orthorhombic RbCd2Cl5 (Cmcm)
functional: a hybrid's calculation of manganese's light (HSE06 ΔSCF on r²SCAN+U's structure, scaled to measurement)
photon energy of Mn(II) emission: 2.044 eV

tetragonal ordered Mg0.2Zn0.8Se (I-4)
functional: a hybrid's calculation of manganese's light (HSE06 ΔSCF on r²SCAN+U's structure, scaled to measurement)
photon energy of Mn(II) emission: 2.169 eV